Q: What does HSE06 hybrid DFT give for tetragonal AlMo₂O₆ in P4₂/mnm?
A: The atomic volume is 10.1 Å³/atom.

Q: What does r2SCAN meta-GGA give for monoclinic Ti₆C₂O₃N in C2/m?
A: The V_zz(C) is 0.25 ×10²¹ V/m², the η_Q(C) is 0.04, the V_zz(N) is 0.70 ×10²¹ V/m², the η_Q(N) is 0.07, the absolute value of the nuclear quadrupole coupling constant of nitrogen is 0.344 MHz and the N NQR frequency ν_NQR (highest line) is 0.264 MHz.

Q: What does r2SCAN meta-GGA give for Ce2S5 in P42/nmc?
A: The S–S nearest-neighbor distance is 2.38 Å and the shortest Ce–S distance is 2.82 Å.

Q: What does r2SCAN meta-GGA give for rhombohedral Sc₃RhS₆ in R3̄?
A: The ratio of bulk modulus to shear modulus is 1.59, the longitudinal acoustic velocity is 6.23 km s⁻¹, the transverse elastic wave velocity v_t is 3.64 km s⁻¹, the average sound velocity is 4.04 km s⁻¹, the θ_Debye is 445 K and the minimum lattice thermal conductivity is 1.0 W m⁻¹ K⁻¹.

Task: estimate the r2SCAN+U result for monoclinic SrFe₂(SO₃)₄ in P2/m.
Answer: ratio of bulk modulus to shear modulus 1.74, longitudinal acoustic velocity 5.46 km s⁻¹, transverse elastic wave velocity v_t 3.11 km s⁻¹, average sound velocity 3.46 km s⁻¹, θ_Debye 430 K and minimum lattice thermal conductivity 1.1 W m⁻¹ K⁻¹

Task: estimate the r2SCAN meta-GGA result for hexagonal Hf₃Ni₂PdAl₃ in P6̄2m.
Answer: E_form -0.69 eV atom⁻¹

Task: estimate the r2SCAN+rVV10 result for trigonal HgGeTe in P3m1.
Answer: net transport spin polarization along the majority-spin direction 0.00 %, root-mean-square Fermi speed ⟨v_F²⟩^(1/2) 7.93 10⁵ m/s, minimum plasma energy ħω_p over all directions 3.43 eV, ρλ product 31.4 10⁻¹⁶ Ω m², ρλ along the best axis 28.1 10⁻¹⁶ Ω m² and resistivity scaling figure of merit ρ_0 × λ (worst axis) 33.3 10⁻¹⁶ Ω m²

Task: estimate the r2SCAN+U result for orthorhombic BiWO₄ in Cmcm.
Answer: mean net atomic charge of Bi from Bader analysis 1.99 e, mean net atomic charge of W from Bader analysis 2.90 e and mean net atomic charge of O from Bader analysis -1.22 e

Task: estimate the r2SCAN shifted to the HSE06 gap result for tetragonal LiHg₂AlS₄ in I4̄.
Answer: refractive index perpendicular to the c axis at 589 nm 2.59 and refractive index at 589 nm for light polarized along c 2.52

Q: What does r2SCAN meta-GGA give for monoclinic CoRh₃As₄ in Pm?
A: The shortest Rh–As distance is 2.37 Å and the shortest Co–As distance is 2.39 Å.

Q: What does r2SCAN meta-GGA give for triclinic LaZr₉O₂₀ in P1?
A: The C45 is -5.1 GPa, the C46 is -17.1 GPa and the C56 is -8.3 GPa.

Q: What does r2SCAN meta-GGA give for Mn5Si3-type Zr₅Si₃?
A: The maximum phonon energy is 46 meV.

Task: estimate the r2SCAN meta-GGA result for YRhGa2 in Cmcm.
Answer: 4d-projected electron count per Y site in the occupied bands 2.0, DOS-weighted average of E − E_F over occupied Y 4d states -2.58 eV, 4d-projected electron count per Rh site in the occupied bands 8.4, DOS-weighted average of E − E_F over occupied Rh 4d states -2.50 eV, 4s-projected electron count per Ga site in the occupied bands 1.1 and DOS-weighted average of E − E_F over occupied Ga 4s states -6.74 eV

Task: estimate the HISS result for Ta5Cu in Cmmm.
Answer: lowest Γ-point phonon frequency excluding acoustic modes (imaginary reported as negative) 77.99 1/cm

Q: What does r2SCAN meta-GGA give for orthorhombic ordered Ba₁.₅Sr₁.₅MoN₄ in P2₁2₁2₁?
A: The CBM effective mass is 1.20 m0.

Task: estimate the HSE06 hybrid DFT result for triclinic C₆H₈Br₂HgN₂ in P1̄.
Answer: calculated energy gap 3.82 eV

Q: What does HISS give for tetragonal BaMgAlSn₂ in I4̄m2 (under +2.25% shear between [001] and [100])?
A: The calculated energy gap is 0.00 eV.

Q: What does r2SCAN meta-GGA give for hexagonal La₃Rh₂CuIn₃ in P6̄2m?
A: The 5d-projected electron count per La site in the occupied bands is 2.2, the DOS-weighted average of E − E_F over occupied La 5d states is -2.22 eV, the 4f-projected electron count per La site in the occupied bands is 0.2, the DOS-weighted average of E − E_F over occupied La 4f states is -1.52 eV, the 4d-projected electron count per Rh site in the occupied bands is 8.4 and the DOS-weighted average of E − E_F over occupied Rh 4d states is -2.11 eV.

Q: What does r2SCAN meta-GGA give for AgZn4Ga in F-43m?
A: The V_zz(Ag) is 0.00 ×10²¹ V/m², the V_zz(Zn) is -4.02 ×10²¹ V/m², the η_Q(Zn) is 0.00, the absolute value of the nuclear quadrupole coupling constant of zinc is 11.9 MHz, the Zn NQR frequency ν_NQR (highest line) is 3.56 MHz and the V_zz(Ga) is 0.00 ×10²¹ V/m².

Task: estimate the DFT (PBEsol) result for rhombohedral Ru₂Sb₃ in R3̄c.
Answer: density of states within about 0.2 eV of the Fermi energy 0.646 states/eV per atom

Q: What does r2SCAN+rVV10 give for BaCaCdCl6 in P-31c?
A: The absolute value of the nuclear quadrupole coupling constant of calcium is 0.325 MHz, the Ca NQR frequency ν_NQR (highest line) is 0.070 MHz, the V_zz(Cd) is -0.177 ×10²¹ V/m², the η_Q(Cd) is 0.00, the V_zz(Cl) is 5.64 ×10²¹ V/m² and the η_Q(Cl) is 0.85.

Task: estimate the r2SCAN meta-GGA result for monoclinic La₃Co₂Zn₄ in C2/m.
Answer: mean Bader basin volume V_Bader of La 23.5 Å³, mean Bader basin volume V_Bader of Co 21.1 Å³ and mean Bader basin volume V_Bader of Zn 21.1 Å³

Q: What does HSE06 hybrid DFT give for monoclinic Cs₃NpF₆ in C2/m?
A: The calculated energy gap is 2.25 eV.

Q: What does r2SCAN with HSE06 band edges give for the Pd self-interstitial in tetragonal La₂Pd₂O₅ in P4₂/m (remark: further charges may be stable)?
A: The unpaired electron number in the q = +2 state is 2, the unpaired electron number in the q = +1 state is 1 and the unpaired electron number in the q = 0 state is 0.00.

Q: What does r2SCAN + SOC give for tetragonal CsLiS in P4/nmm?
A: The spin splitting ΔE_VB is 0.00 meV, the spin-splitting parameter α of the valence band is 0.00 eV Å, the spin splitting Δ_CB is 0.00 meV and the spin-splitting parameter α of the conduction band is 0.00 eV Å.

Q: What does DFT (PBEsol) give for rhombohedral InSbO₂ in R3̄m?
A: The lowest Γ-point phonon frequency excluding acoustic modes (imaginary reported as negative) is 70.12 1/cm.

Q: What does DFT (PBEsol) give for Heusler TiCo₂Al?
A: The density of states within about 0.2 eV of the Fermi energy is 0.512 states/eV per atom, the average Fermi velocity is 2.972 10⁵ m/s, the spin polarization around the Fermi energy is 52.44 % and the largest local magnetic moment (spin contribution) is 0.554 μ_B.
As measured, TiCo2Al (Fm-3m) has an ordered moment of 0.35 μB (for Co).

Q: What does DFT (PBEsol) give for orthorhombic MnPd₅ in Amm2?
A: The net magnetization is 0.85 μB/atom.

Q: What does r2SCAN meta-GGA give for rhombohedral YZnAsO in R3̄m?
A: The m_h* (ab plane) is 0.30 m0 and the hole effective mass along the c axis is 3.2 m0.

Task: estimate the DD-RSH-CAM result for a H interstitial in tetragonal Hf₂ON₂ in I4/mmm.
Answer: (−/+) charge transition level above the VBM 3.05 eV and (−/+) charge transition level below the CBM 0.81 eV

Q: What does r2SCAN+rVV10 give for Tl2Sc2UTe6 in C2/m?
A: The electron DOS mass m_de is 6.4 m0, the effective conduction band density of states (300 K) is 4e+20 per cm³, the energy offset of the next same-spin conduction band is 0.03 eV, the effective mass of a hole (m*_h) is 0.94 m0, the hole DOS mass m_dh is 1.4 m0 and the 300 K effective density of valence-band states N_V is 4.1e+19 per cm³.

Task: estimate the DFT (PBEsol) result for orthorhombic distrontium copper trioxide in Immm (biaxially strained by -1.2% in the (001) plane).
Answer: lowest Γ-point phonon frequency excluding acoustic modes (imaginary reported as negative) 119.7 1/cm